{"compound": "CeRhC2", "space_group": "P43", "method": "DFT-r2SCAN", "on-site magnetic moment m_Ce [μB]": 0.91, "on-site magnetic moment m_Rh [μB]": -0.03, "expt.": "ordered moment 0.682 μB (tetragonal CeRhC2-type, for Ce, 0.3 K, powder neutron diffraction)"}
{"compound": "Rb4U3Si4O17", "space_group": "C2/m", "method": "r2SCAN+U", "largest magnetic moment from the spin density integrated over an atomic sphere [μB]": 1.64}
{"compound": "LiBiS2", "space_group": "R-3m, No. 166", "system": "+0.75% biaxial strain in the (0001) plane", "method": "DFT-PBEsol", "energy relative to the unstrained structure [meV per atom]": 0.753, "mean in-plane normal stress in the tension-positive convention [GPa]": 0.801}
{"compound": "NaLa2RuO6", "space_group": "P21/c", "method": "DFT-r2SCAN", "Ru–O nearest-neighbor distance [Å]": 1.95, "Na–O nearest-neighbor distance [Å]": 2.26, "La–O nearest-neighbor distance [Å]": 2.39}
{"compound": "Pt2AuIn4", "space_group": "R-3m, No. 166", "method": "DFT-r2SCAN", "formation energy from the elements [eV atom⁻¹]": -0.5}
{"compound": "ordered KAuSe0.25S0.75", "space_group": "Pm, No. 6", "method": "HSE12", "theoretical E_gap [eV]": 3.3}
{"compound": "SrSb2O4", "space_group": "C2/m, No. 12", "method": "r2SCAN+rVV10", "theoretical E_gap [eV]": 3.3}
{"compound": "In8Se", "space_group": "I4/mmm, No. 139", "method": "DFT-r2SCAN", "interband contribution to ε2 at 0.5 eV": 145, "interband contribution to ε2 at 0.75 eV": 107, "interband contribution to ε2 at 1 eV": 87, "interband contribution to ε2 at 1.25 eV": 57, "interband contribution to ε2 at 1.5 eV": 39, "interband contribution to ε2 at 2 eV": 24}
{"compound": "Cu2CdGeSSe3", "space_group": "Cm, No. 8", "system": "at 2 GPa", "method": "PET-MAD-S 1.6 (machine-learned potential)", "frequency of the lowest Γ-point optical mode (negative values denote imaginary frequencies) [cm^-1]": 43.35}
{"compound": "ordered Rb0.5Na0.5MgBr3", "space_group": "C2/c, No. 15", "method": "r2SCAN+rVV10", "convex hull distance ΔE_hull [meV per atom]": 96, "cohesive energy of the solid [eV atom⁻¹]": 3.15, "calculated density [g/cc]": 3.09}
{"compound": "V6Nb", "space_group": "R-3", "method": "DFT-r2SCAN", "frequency of the lowest Γ-point optical mode (negative values denote imaginary frequencies) [cm^-1]": 118.0}
{"compound": "AgInO(SeO4)", "space_group": "C2/c, No. 15", "method": "r2SCAN + SOC", "remark": "The undoped crystal's own electrons and holes change the coefficient by 10 μV/K or more up to 10¹⁹ per cm³ at 900 K, and the second set's often at heavier doping and lower temperature too. Those values, of which some even have their sign reversed, hang on the gap, and on giving electrons and holes the same relaxation time. r2SCAN usually makes a gap too narrow. HSE06 gives these bands a gap of 2.26 eV", "thermoelectric power of the undoped crystal along its lowest-resistivity direction at 600 K [uV/K]": -808, "thermoelectric power of the undoped crystal along its lowest-resistivity direction at 900 K [uV/K]": -566, "zero-doping Seebeck coefficient at 600 K in the second most conductive principal direction [uV/K]": -826, "zero-doping Seebeck coefficient at 900 K in the second most conductive principal direction [uV/K]": -571, "Seebeck coefficient α without doping (third most conductive axis, T = 600 K) [uV/K]": -845, "Seebeck coefficient α without doping (third most conductive axis, T = 900 K) [uV/K]": -584}
{"compound": "copper(II) fluoride", "space_group": "C2/m, No. 12", "method": "r2SCAN shifted to the HSE06 gap", "n at 589 nm along the indicatrix axis 7° from the crystallographic c axis": 1.67, "b-axis refractive index at 589 nm": 1.67, "refractive index at 589 nm for light polarized almost perpendicular to the bc plane": 1.70}
{"compound": "YTa3Se6", "space_group": "P6322, No. 182", "method": "DFT-r2SCAN", "convex hull distance ΔE_hull [meV per atom]": 0.0, "cohesive energy of the solid [eV atom⁻¹]": 5.55, "calculated density [g/cc]": 8.11, "E_form (SOC) [eV atom⁻¹]": -1.224}
{"compound": "Ba3MoO6", "space_group": "C2/m, No. 12", "method": "DFT-HSE06", "theoretical Eg^dir [eV]": 3.72, "theoretical band gap including spin-orbit coupling [eV]": 3.30}
{"compound": "RhPtZnIn", "space_group": "F-43m, No. 216", "method": "DFT-r2SCAN", "unscreened Drude plasma energy [eV]": 5.77, "ħω of the lowest plasmon [eV]": 13.64, "localized surface plasmon resonance quality factor −ε1/ε2 at 633 nm": 0.16, "percentage of solar radiation absorbed by an opaque slab [%]": 42, "visible light transmittance of a 10 nm film [%]": 36, "average imaginary part of the interband relative permittivity (800–2500 nm)": 20}
{"compound": "CdPdF6", "space_group": "R-3, No. 148", "system": "electrons in the conduction band", "method": "r2SCAN + SOC", "peak relaxation-time-normalized power factor at room temperature [×10¹⁰ W/(m K² s)]": 22, "peak relaxation-time-normalized power factor at 600 K [×10¹⁰ W/(m K² s)]": 30, "peak relaxation-time-normalized power factor at 900 K [×10¹⁰ W/(m K² s)]": 31}
{"compound": "C6H14ClNO5", "space_group": "P21, No. 4", "method": "r2SCAN+rVV10", "convex hull distance ΔE_hull [meV per atom]": 180, "cohesive energy of the solid [eV atom⁻¹]": 4.25, "calculated density [g/cc]": 1.60}
{"compound": "CaIn5", "space_group": "Cmmm", "method": "DFT-r2SCAN", "incompressibility [GPa]": 42}
{"compound": "Pb6B10O21", "space_group": "P-1, No. 2", "method": "DFT-r2SCAN", "electron DOS effective mass [m₀]": 2.3, "effective density of states in the conduction band at room temperature [cm⁻³]": 8.9e+19, "CB1–CB2 separation [eV]": 0.52, "hole effective mass [m₀]": 1.6, "mdh* [m₀]": 2.1, "NV (300 K) [cm⁻³]": 7.7e+19}
{"compound": "LiTa3O8", "space_group": "C2/c", "system": "interstitial H, in the growth that favours it most", "method": "r2SCAN with HSE06 band edges", "ΔHf (EF = E_VBM + Eg/2) [eV]": -0.29}
{"compound": "NbFeIr2", "space_group": "P4/mmm, No. 123", "method": "DFT-r2SCAN", "remark": "doubtful; without LO-TO splitting", "highest-frequency Γ mode without LO–TO splitting [cm^-1]": 223}
{"compound": "K3Mn2O8", "space_group": "R-3m, No. 166", "method": "r2SCAN+U", "Mn 3d partial density of states at the Fermi level per eV per Mn atom": 0.76, "O 2p partial density of states at the Fermi level per eV per O atom": 0.28}
{"compound": "NbIr7", "space_group": "Fm-3m, No. 225", "method": "DFT-r2SCAN", "real dielectric function ε1(633 nm)": -9.0, "Im(ε) at 633 nm": 42}
{"compound": "YCuSe2", "space_group": "C2/m, No. 12", "system": "antisite Cu on the Y sublattice", "method": "r2SCAN with HSE06 band edges", "remark": "further charges may be stable", "transition level ε(−/2−) measured from the VBM [eV]": 0.69, "transition level ε(−/2−) measured down from the CBM [eV]": 1.28}
{"compound": "Ba5Hf4S13", "space_group": "I4/mmm, No. 139", "system": "electrons in the conduction band", "method": "r2SCAN + SOC", "remark": "The undoped crystal's own electrons and holes change the coefficient by 10 μV/K or more up to 10¹⁸ per cm³ at 900 K, and the second set's often at heavier doping and lower temperature too. Those values hang on the gap, and on giving electrons and holes the same relaxation time. r2SCAN usually makes a gap too narrow. HSE06 gives these bands a gap of 1.37 eV", "S at carrier concentration 1e+18 cm⁻³ and T = 900 K [uV/K]": -468, "S at carrier concentration 1e+19 cm⁻³ and T = 900 K [uV/K]": -336, "S at carrier concentration 1e+20 cm⁻³ and T = 900 K [uV/K]": -153}
{"compound": "MnS", "space_group": "P42/mnm", "method": "PBEsol+DMFT", "remark": "not the ground state", "largest long-lived d-shell local moment in the paramagnetic state [μB]": 4.756, "maximum short-time (τ = 0) d-shell moment [μB]": 4.781}
{"compound": "Ca2CoWO6", "space_group": "C2/m, No. 12", "method": "DFT-HSE06", "size of the largest magnetic moment inside any cobalt atomic sphere [μB]": 2.62}
{"compound": "BaCu4TiO(PO4)4", "space_group": "P4212, No. 90", "method": "DFT-r2SCAN", "rms vibrational amplitude of barium along a single axis at T = 298 K [Å]": 0.098, "rms vibrational amplitude of copper along a single axis at T = 298 K [Å]": 0.088, "rms vibrational amplitude of titanium along a single axis at T = 298 K [Å]": 0.070, "rms vibrational amplitude of phosphorus along a single axis at T = 298 K [Å]": 0.072, "rms vibrational amplitude of oxygen along a single axis at T = 298 K [Å]": 0.096}
{"compound": "CsPu2F8", "space_group": "C2/m", "method": "r2SCAN+U", "on-site magnetic moment m_Pu [μB]": 4.03}
{"compound": "CaFe2Sb2(PO4)6", "space_group": "R-3", "method": "r2SCAN+U shifted to the HSE06 gap", "refractive index for 589 nm light polarised normal to the c axis": 1.72, "nc(589 nm)": 1.73}
{"compound": "MnPd2Pt", "space_group": "P4/mmm, No. 123", "method": "DFT-r2SCAN", "calculated density [g/cc]": 12.93, "average distance from each atom to its closest neighbor [Å]": 2.759, "a [Å]": 3.905, "unit cell dimension c [Å]": 3.899, "mean Mn-site bond distance (CN = 12) [Å]": 2.760}